When C3HfVW (P3m1) is calculated with DFT-PBE, the density of states within about 0.2 eV of the Fermi energy is 0.455 states/eV per atom.

In the lab, Ga3Sc (Pm-3m) shows a volume of 17.17 Å³/atom (diffraction). We ran DFT-PBEsol on AuCu3-type Ga3Sc and found that its volume is 16.6 Å³/atom.

We ran r2SCAN+rVV10 on C2CoLa (Amm2) and found that its calculated electronic band gap is 0.00 eV.

When CdO10P2V2 (P21/c) is calculated with r2SCAN+U, the mass density is 4.08 g/cm^3 and the energy relative to the most stable decomposition products is -8 meV/atom.

We ran DFT-PBEsol on HfSiC2 (R3m) (+2% uniaxial strain along [0001]) and found that its volume is 13.2 Å³/atom.

We ran DFT-r2SCAN on RbTaTe3 (C2221) and found that its mass density is 6.08 g/cm^3, its E_coh per atom is 3.82 eV per atom and its D(EF) is 0.23 per eV per atom.

We ran DFT-PBEsol on fluorite CdF2 (Fm-3m) (+1.6% isotropic strain within the (001) plane) and found that its lowest optical phonon frequency at Γ (imaginary shown as negative) is 201.6 1/cm.

We ran PBE force theorem, Monte Carlo on Mn5P2Se2 (Pccm) (transition: Néel) and found that its antiferromagnetic ordering temperature T_N (force theorem) is 616 K.

We ran r2SCAN+rVV10 on Al2As2Ca (P63/mmc) and found that its mass density is 3.52 g/cm^3, its energy relative to the most stable decomposition products is 32 meV/atom and its E_coh per atom is 3.99 eV per atom.

When MoNb2Ru3Si3 (Amm2) is calculated with PET-OMAD-S (machine-learned potential), the lowest optical phonon frequency at Γ (imaginary shown as negative) is 98.91 1/cm.

When AlF2H (Cc) is calculated with r2SCAN+rVV10, the mass density is 2.78 g/cm^3, the energy relative to the most stable decomposition products is 36 meV/atom and the E_coh per atom is 4.56 eV per atom.

When NbO4Tl3 (Imm2) is calculated with DFT-HSE06, the volume is 22.6 Å³/atom.

Experimentally, CdP2Si (I-42d) has a smallest direct gap of 2.65 eV (298 K). We ran r2SCAN+rVV10 on CdP2Si (Pna21) and found that its calculated minimum vertical gap between the valence and conduction bands is 1.94 eV.

When Ag2I2TeZn (P63mc) is calculated with r2SCAN+rVV10, the maximum eigenvalue of the hole effective-mass tensor is 1.32 m_0, the VB1–VB2 splitting at the VBM is 0.00 eV, the smallest splitting between the lowest and next conduction bands near the conduction band minimum is 0.28 eV, the minimum energy spacing between the highest and second-highest valence bands near the band edge is 0.00 eV, the splitting between the spin-up and spin-down conduction band minima is 0.00 eV and the energy separation between the VBM and the opposite-spin valence band edge is 0.00 eV.

We ran DFT-PBE on BiMn3F12 (R-3) and found that its volume is 16.5 Å³/atom.

In experiments on unstrained Re (P63/mmc), the electron–phonon coupling constant is 0.46 (by McMillan's formula). When hcp Re (-1.5% isotropic strain within the (10-10) plane) is calculated with DFT-PBEsol, the lowest optical phonon frequency at Γ (imaginary shown as negative) is 117.7 1/cm, the total EPC strength λ is 0.689 and the electronic mean free path ℓ at room temperature is 5.082 nm.

When Au2NaSb2Sr (P-3m1) is calculated with r2SCAN+rVV10, the volume is 26.7 Å³/atom.

We ran DFT-r2SCAN on LiMoO6Ta (R3) and found that its calculated Kane energy parameter of the lowest vertical band-to-band transition is 0.05 eV.

Experimentally, AlAs (F-43m) has a volume of 22.67 Å³/atom (diffraction). We ran DFT-PBEsol on zinc-blende AlAs and found that its volume is 23.0 Å³/atom.

When BaLiO4V (P63) is calculated with DFT-r2SCAN, the formation energy is -2.88 eV per atom.

We ran DFT-r2SCAN on HInO2 (Pmn21) and found that its high-frequency dielectric constant ε∞ is 3.85, its lowest optical phonon frequency at Γ is 106 1/cm and its highest phonon frequency at Γ with the non-analytical term correction is 2818 1/cm.

We ran DFT-r2SCAN on B6GdNbZr (P63/mmc) and found that its volume is 10.5 Å³/atom.

We ran DFT-r2SCAN on Mg3Pt2Y4 (P2/m) and found that its mass density is 5.96 g/cm^3, its energy relative to the most stable decomposition products is 46 meV/atom, its E_coh per atom is 4.33 eV per atom and its D(EF) is 0.69 per eV per atom.

We ran DFT-r2SCAN on BaPbTi2O6 (P4mm) (remark: no self-trapped carrier was found) and found that its self-trapping energy EST of a hole is 0.00 eV.

We ran DFT-r2SCAN on Ca2O8Zr3 (Pm) (NM calculation) and found that its mass density is 4.72 g/cm^3 and its E_coh per atom is 6.97 eV per atom.

When LuSSi (P4/nmm) is calculated with DFT-PBEsol, the resistivity of a square wire of width 8 nm at room temperature is 26.2 micro-ohm cm.

We ran DFT-PBEsol on Ge2Si (I-4m2) (+2% isotropic strain within the (110) plane) and found that its lowest optical phonon frequency at Γ (imaginary shown as negative) is 79.92 1/cm.

In experiments on B2LaRh3 (P6/mmm), the electron–phonon coupling constant is 0.43 (hexagonal kagome-layered structure, by McMillan's formula, heat capacity with McMillan formula). When B2LaRh3 (P6/mmm) is calculated with linear response in PBEsol, the electron-phonon coupling parameter λel-ph is 0.74.

When CdMg2 (Fm-3m) (cell parameters taken from Mg2Sn) is calculated with DFT-PBEsol, the total EPC strength λ is 0.353 and the electronic mean free path ℓ at room temperature is 15.65 nm.

We ran DFT-PBEsol on B2Hf (P6/mmm) (cell parameters taken from TiB2) and found that its mean nearest-neighbour (NN) spacing is 1.948 Å and its ⟨dNN⟩ (Hf site, 12-fold coordination) is 2.360 Å.

Experiment gives OZn (P63mc) a highest zone-centre phonon of 552 cm⁻¹ (the silent B1 mode, at 10 K, by inelastic neutron scattering, on a single crystal). We ran DFT-PBEsol on zincite (OZn) (under uniaxial strain of +0.75% in the [0001] direction) (remark: without LO-TO splitting) and found that its highest optical phonon frequency at Γ is 535 1/cm.

When Cu3Fe5O12 (Im-3) is calculated with r2SCAN+U (remark: the magnetic order is undecided), the maximum on-site magnetic moment is 3.85 μ_B, the spontaneous magnetization is 0.26 T, the magnitude of the spin polarization at the Fermi level is 14 % and the energetic preference for ferromagnetism over the lowest-lying alternative ordering is -31 meV per magnetic atom.